Simulation summary

Formula & Symmetry & System & lab value & Theory & Volume per atom [Å³/atom] \\
\hline
Pb3Gd2Zr3O12 & Im-3m & - & - & r²SCAN & 14.7 \\
C$_{10}$H$_{16}$N$_4$O$_2$ & P$\bar{1}$ & - & - & r²SCAN+rVV10 & 8.0 \\
Na$_2$AuSn$_3$ & P6$_3$/mmc & - & - & r²SCAN & 25.6 \\
ordered Mg$_{0.5}$Cd$_{0.5}$O & R3m & external pressure of 4 GPa & - & MACE-MPA-0 (machine-learned potential) & 14.0 \\
ordered TiIn$_{0.5}$Al$_{0.5}$ & P4/mmm & - & - & PBEsol & 17.1 \\
NbMoAs$_2$ & P2$_1$/m & - & - & r²SCAN & 17.2 \\
monoclinic GaTe & - & - & volume 29.94 Å³/atom (diffraction) & r²SCAN+D3(BJ) & 30.5 \\
LaCuSi$_2$ & R$\bar{3}$m & - & - & PET-OMAD-S (machine-learned potential) & 18.4 \\
Ta$_4$MoOSe$_9$ & R3m & - & - & r²SCAN+rVV10 & 20.7 \\
BaAg$_2$SnS$_4$ & I222 & - & volume 24.78 Å³/atom (diffraction) & BEEF-vdW & 26.8 \\
livingstonite HgSb$_4$S$_8$ & - & - & volume 24.06 Å³/atom (diffraction) & r²SCAN+rVV10 & 24.1 \\
Fr$_2$RbYbF$_6$ & Fm$\bar{3}$m & - & - & r²SCAN & 22.4 \\
Sr$_2$N$_2$Br & C2/c & - & - & r²SCAN & 21.3 \\
TlCu$_2$Bi & Pmmn & - & - & HSEsol & 20.1 \\
Na$_2$Co(SeO$_4$)$_2$·2H$_2$O & P$\bar{1}$ & - & - & r²SCAN+U & 10.8 \\
BaSr$_5$Se$_3$Te$_3$ & Cm & - & - & r²SCAN & 35.2 \\
CaPtF$_5$ & C2/c & - & - & r²SCAN & 15.9 \\
LiBaGaAs$_2$ & C2/m & - & - & r²SCAN & 24.2 \\
Ag2CdSiTe2Se2 & Fmm2 & - & - & r²SCAN+rVV10 & 28.1 \\
La6As2PCl3 & C2/m & - & - & r²SCAN+rVV10 & 27.2 \\
Sr4Co3RuO12 & I41/a & - & - & r²SCAN+U & 11.8 \\
WPO$_5$ & P2$_1$2$_1$2$_1$ & - & WPO5 (Pna21): volume 13.67 Å³/atom (diffraction) & r²SCAN+U & 15.2 \\
La$_6$Rh$_3$Cu & P2$_1$/m & - & - & r²SCAN & 29.4 \\
rhombohedral InSe & - & -1.5% [1$\bar{1}$00] uniaxial strain & - & PET-OMAD-S+D3(BJ) (machine-learned potential) & 27.1 \\